Simulation summary

At the DFT-HSE06 level, GeReO4 (P21/c) shows a magnetic moment of 0.00 μ_B/atom. At the DFT-HSE06 level, N on the O site adjacent to an O-site vacancy in tetragonal GeO2 shows a binding energy (positive = bound) for N_O^{×} + V_O^{••} -> (N_O-V_O)^{••} of 0.44 eV, a binding energy (positive = bound) for N_O′ + V_O^{••} -> (N_O-V_O)^{•} of 1.42 eV and a binding energy (positive = bound) for N_O′ + V_O^{×} -> (N_O-V_O)′ of 0.38 eV. At the RPA+ on HSE06's orbitals level, migration of the Fe interstitial in YF3 (orthorhombic, triply positive, unpaired electrons: 5) (remark: this method missed its lab check) shows a migration barrier along [0 1 0] of 1.90 eV. At the r2SCAN+rVV10 level, HgBa2Br6 (P21/c) shows a Bader volume averaged over Ba sites of 26.9 Å³, a Bader volume averaged over Hg sites of 21.0 Å³ and a Bader volume averaged over Br sites of 36.9 Å³. According to DFT-r2SCAN, Cu2CdSiSe4 (Pmn21) has a m*_DOS (electrons) of 0.12 m_e, a Nc at 300 K of 1.1e+18 cm^-3, a CB1–CB2 separation of 0.70 eV, an effective hole mass of 0.83 m_e, an effective hole mass for density of states calculations of 1.1 m_e and a NV (300 K) of 2.7e+19 cm^-3. According to DFT-r2SCAN, KCsSiF6 (P312) has a distance between the nearest silicon and fluorine atoms of 1.70 Å, a distance between the nearest potassium and fluorine atoms of 2.60 Å and a distance between the nearest cesium and fluorine atoms of 3.03 Å. According to PET-OMAD-S (machine-learned potential), HfGe2TiO8 (Cmmm) has a compression modulus of 220 GPa. According to r2SCAN+U, Ta2CrO6 (C2/m) has a Vzz at the Cr nucleus of 4.63 ×10²¹ V/m², a quadrupole asymmetry parameter for chromium of 0.56, a magnitude of the Cr quadrupole coupling constant of 16.8 MHz, a highest nuclear quadrupole resonance frequency of chromium of 8.83 MHz, a Vzz at the Ta nucleus of -16.9 ×10²¹ V/m² and a quadrupole asymmetry parameter for tantalum of 0.89. At the derived from AMSET without the carriers' screening of phonons (r2SCAN's bands fitted to HSE06's, with spin-orbit coupling), and from the phonons' Boltzmann equation (r2SCAN+rVV10) level, GaInTe2 (R3m) (temperature: 600, bands: hse06, carriers: electrons, doping: 19) shows a ZT_max (n-type, T = 600 K, κph scaled from 300 K) of 0.37. According to DFT-r2SCAN, AuPtNi2Sc4 (R-3m) has a scandium 3d occupation number per atom of 1.9, a barycentre of the filled part of the Sc 3d band referenced to the Fermi energy of -2.44 eV, a nickel 3d occupation number per atom of 8.9, a barycentre of the filled part of the Ni 3d band referenced to the Fermi energy of -1.88 eV, a platinum 5d occupation number per atom of 8.9 and a barycentre of the filled part of the Pt 5d band referenced to the Fermi energy of -4.16 eV. At the r2SCAN+rVV10 with HSE06 band edges level, AlInP2(001) [zincblende (100)]/PbClF(001) shows a valence-band offset (AlInP2 minus PbClF) of 2.56 eV and a conduction-band offset (AlInP2 minus PbClF) of 0.464 eV. At the HSE06 + SOC level, hole transport in Sn5CaSe6 (C2/m) shows a thermopower at 300 K for a doping level of 1e+18 cm⁻³ of 290 μV K⁻¹, a thermopower at 300 K for a doping level of 1e+19 cm⁻³ of 158 μV K⁻¹, a thermopower at 300 K for a doping level of 1e+20 cm⁻³ of 88 μV K⁻¹ and a thermopower at 300 K for a doping level of 1e+21 cm⁻³ of 31 μV K⁻¹. At the r2SCAN+U level, V4O9 (C2/m) shows a net magnetization of 0.13 T. According to DFT-r2SCAN, Al2WTa (Pm) has a 11 component of the elastic stiffness tensor in Voigt notation of 373 GPa, a 12 component of the elastic stiffness tensor in Voigt notation of 123 GPa, a 13 component of the elastic stiffness tensor in Voigt notation of 94.7 GPa, a 22 component of the elastic stiffness tensor in Voigt notation of 317 GPa, a 23 component of the elastic stiffness tensor in Voigt notation of 107 GPa and a 33 component of the elastic stiffness tensor in Voigt notation of 326 GPa. According to DFT-r2SCAN, GaCuO2 (I-42d) has an interband ε2 at 3 eV of 1.0 and an interband ε2 at 5 eV of 2.6. According to DFT-HSE06, HgAg2CaBr6 (R3) has a computed bandgap energy of 2.17 eV. At the r2SCAN+rVV10 level, CdTlK2Br6 (P21/c) shows a Vzz at the K nucleus of -0.67 ×10²¹ V/m², a quadrupole asymmetry parameter for potassium of 0.35, a magnitude of the K quadrupole coupling constant of 0.973 MHz, a highest nuclear quadrupole resonance frequency of potassium of 0.496 MHz, a Vzz at the Tl nucleus of 3.43 ×10²¹ V/m² and a quadrupole asymmetry parameter for thallium of 0.15. At the r2SCAN + SOC level, conduction-band electrons in Au3AgS2 (R-3m) shows a max. power factor/τ (Seebeck magnitude ≥ 100 μV/K, T = 300 K) of 4.6 ×10¹⁰ W/(m K² s). At the DFT-r2SCAN level, the (110) surface of Ru2Si3 (Pbcn) (ending in Si over Si and 2 Ru) shows a work function of 4.69 eV. According to DFT-HSE06, PbCsCO3F (P-6m2) has a calculated density of 5.425 g/cc, a mean nearest-neighbour distance of 1.894 Å, a unit-cell parameter a of 5.444 Å, a cell length c of 4.997 Å and a mean Pb-site bond distance (CN = 8) of 2.677 Å. Measurements on it find a = 5.389, c = 5.107 Å (293 K, diffraction). At the r2SCAN + SOC level, hole transport in GaCdSbSe (R3m) (remark: The undoped crystal's own electrons and holes change the coefficient by 10 μV/K or more up to 10¹⁸ per cm³ at 600 K and up to 10¹⁸ at 900 K, and the second set's often at heavier doping and lower temperature too. Those values hang on the gap, and on giving electrons and holes the same relaxation time. r2SCAN usually makes a gap too narrow. HSE06 gives these bands a gap of 0.74 eV) shows a thermopower at 600 K for a doping level of 1e+18 cm⁻³ of 419 μV K⁻¹, a thermopower at 600 K for a doping level of 1e+19 cm⁻³ of 246 μV K⁻¹ and a thermopower at 600 K for a doping level of 1e+20 cm⁻³ of 117 μV K⁻¹. According to DFT-r2SCAN, Sc8CN3S3 (R-3m) has a mean imaginary part of the interband dielectric function from 800 to 2500 nm of 11. According to DFT-r2SCAN, RuGdSi (P4/nmm) has a Gd magnetic moment of 7.23 μ_B. According to DFT-HSE06, a Si-site vacancy adjacent to H in an interstitial position in HfSiO4 (I41/amd) (remark: the host may rearrange around v_Si–H_i(+1); v_Si(0) can rearrange into a lower defect; v_Si can rearrange into a lower defect) has a binding energy (positive = bound) for V_Si^{×} + H_i^{•} -> (V_Si-H_i)^{•} of 2.60 eV. At the DFT-HSE06 level, ScKS2 (R-3m) shows a computed bandgap energy of 2.82 eV. At the r2SCAN+rVV10 level, HgAsF7 (P21/c) shows a Vzz at the As nucleus of 1.36 ×10²¹ V/m², a quadrupole asymmetry parameter for arsenic of 0.69, a magnitude of the As quadrupole coupling constant of 10.2 MHz and a highest nuclear quadrupole resonance frequency of arsenic of 5.50 MHz. At the MACE-MPA-0 (machine-learned potential) level, Pd8Si2S (C2/m) (remark: doubtful: it relaxed to a cell whose proportions differ from the given one's by over 8%) shows a VRH shear modulus G of 35.94 GPa, a VRH-averaged elastic modulus E of 98.89 GPa, a polycrystalline Poisson's ratio ν (Hill average) of 0.376, a longitudinal acoustic velocity (polycrystalline average) of 4.358 km/s, an isotropic aggregate VS of 1.946 km/s and a Debye temperature from elastic constants of 265.4 K. According to DFT-r2SCAN, NbSe (P-6m2) has a calculated density of 8.000 g/cc, a mean nearest-neighbour distance of 2.640 Å, a unit-cell parameter a of 3.442 Å, a cell length c of 3.478 Å and a mean Se-site bond distance (CN = 6) of 2.640 Å. According to PET-OMAD-S (machine-learned potential), In2Ga2AlP5 (Imm2) has a V/N of 22.2 Å^3/atom. According to r2SCAN+rVV10, K3SiTe3 (C2/m) has a 11 component of the elastic stiffness tensor in Voigt notation of 35.2 GPa, a 12 component of the elastic stiffness tensor in Voigt notation of 8.4 GPa, a 13 component of the elastic stiffness tensor in Voigt notation of 12.3 GPa, a 22 component of the elastic stiffness tensor in Voigt notation of 27.5 GPa, a 23 component of the elastic stiffness tensor in Voigt notation of 11.4 GPa and a 33 component of the elastic stiffness tensor in Voigt notation of 34.7 GPa. At the DFT-r2SCAN level, ZnRh3Ca2Ge4 (P-4m2) shows an unscreened plasma frequency of 4.57 eV, a r.m.s. Fermi speed of 4.95 ×10⁵ m/s, a λ × ρ0 of 12.1 ×10⁻¹⁶ Ω m², a minimum plasma energy ħω_p of 3.31 eV, a maximum Drude plasma frequency of 5.08 eV and a ρλ along the most favorable axis of 9.88 ×10⁻¹⁶ Ω m². According to rev-vdW-DF2, VBiAs2 (R3m) has a computed bandgap energy of 0.00 eV.